Calculated properties

Within r²SCAN+SOC, Hf4NbN4 (I4/m) is found to have an average volume per atom of 12.5 Å3/atom.
Within r²SCAN, Fe7Ge (I4/mmm) is found to have an average volume per atom of 12.1 Å3/atom.
Within r²SCAN, LiAgPd₂F₈ (Cmmm, #65) is found to have an average volume per atom of 13.1 Å3/atom.
Ti4LiCu (Cmmm) was studied in HSE, where its average volume per atom equals 15.8 Å3/atom.
Within PET-OMat-S (machine-learned potential), Mg₂MnWO₆ (P2₁/c, #14) is found to have an average volume per atom of 11.2 Å3/atom.
Fe₃In (Pmmn, #59) was studied in r²SCAN, where its average volume per atom equals 14.2 Å3/atom.
cubic BSb was studied in HSE06+D3, where its average volume per atom equals 17.2 Å3/atom.
Within SevenNet-l3i5 (machine-learned potential), BaPbIn₄O₈ (Pm, #6) is found to have an average volume per atom of 20.0 Å3/atom.
Experimentally, HfO2 (P21/c) has a volume of 11.53 Å³/atom (diffraction). Within r²SCAN, HfO₂ (C2/m, #12) is found to have an average volume per atom of 14.5 Å3/atom.
In the lab, Ni3Sn (Fm-3m) shows a volume of 13.37 Å³/atom (diffraction). Within WC, high-temperature cubic Ni₃Sn is found to have an average volume per atom of 12.5 Å3/atom.
Mg3S2Te (P-3m1) (-3% uniaxial strain along [11-20]) was studied in GGA-PBEsol, where its average volume per atom equals 19.7 Å3/atom.
Mg₂HfGeO₆ (R3, #146) (uniaxial strain ∥ [0001]: +3.6%) was studied in HSE, where its average volume per atom equals 10.7 Å3/atom.
V12RhPt3 (Pmmm) was studied in r²SCAN, where its average volume per atom equals 13.7 Å3/atom.
Ag2AsOF5 (Imm2) (+1% biaxial strain in the (001) plane) was studied in SevenNet-l3i5 (machine-learned potential), where its average volume per atom equals 18.5 Å3/atom.
In₂AlAsSb₂ (P3m1, #156) (+1% (0001) biaxial strain) was studied in r²SCAN, where its average volume per atom equals 31.4 Å3/atom.
Cu₂CdGeTe₂Se₂ (Fmm2, #42) was studied in r²SCAN, where its average volume per atom equals 25.8 Å3/atom.
Within r²SCAN, AcPb₃ (Cmcm, #63) is found to have an average volume per atom of 34.2 Å3/atom.
MgMnCo2 (P4/mmm) (-1.5% biaxial strain in the (001) plane) was studied in TM, where its average volume per atom equals 12.0 Å3/atom.
Within SevenNet-l3i5 (machine-learned potential), Sn₃NO₄F₃ (R3, #146) is found to have an average volume per atom of 18.6 Å3/atom.
As measured, AuMnSb (F-43m) has a volume of 21.58 Å³/atom (diffraction). AuMnSb (P4/nmm) was studied in HSE (remark: not the ground state; doubtful), where its average volume per atom equals 23.5 Å3/atom.
Ba₂CoF₆ (I4/mmm, #139) was studied in r²SCAN+U, where its average volume per atom equals 15.1 Å3/atom.
Pb₇S₅Se₂ (C2/m, #12) (+1.5% (001) biaxial strain) was studied in PET-MAD-S 1.6 (machine-learned potential), where its average volume per atom equals 28.0 Å3/atom.
Measurements on Ni3Sn4 (C2/m) find a volume of 17.86 Å³/atom (diffraction). Ni₃Sn₄ (C2/m, #12) was studied in HSE, where its average volume per atom equals 17.6 Å3/atom.
Within r²SCAN+D3(BJ), Ag₂SnS₂Se (Cmc2₁, #36) is found to have an average volume per atom of 25.1 Å3/atom.
Experimentally, TlU2Se6 (Immm) has a volume of 26.97 Å³/atom (100 K, diffraction). TlU₂Se₆ (Immm, #71) was studied in r²SCAN+rVV10, where its average volume per atom equals 27.1 Å3/atom.
Within HSE, Ag₂CdGeSe₄ (Pna2₁, #33) is found to have an average volume per atom of 26.8 Å3/atom.
AgTiNbO5 (P-1) was studied in r²SCAN, where its average volume per atom equals 13.6 Å3/atom.
Within r²SCAN, Ca₂Pt (Fm3̄m, #225) is found to have an average volume per atom of 27.8 Å3/atom.
Within GGA-PBEsol, SrMg₂Ti₂O₇ (Imm2, #44) is found to have an average volume per atom of 11.0 Å3/atom.
MnFeZn (I4mm, #107) was studied in r²SCAN, where its average volume per atom equals 13.3 Å3/atom.
Within vdW-DF-C09, MgTaPt₂ (P4/mmm, #123) is found to have an average volume per atom of 15.7 Å3/atom.
Within GGA-PBEsol, SrCo₂O₃ (Cmmm, #65) is found to have an average volume per atom of 12.7 Å3/atom.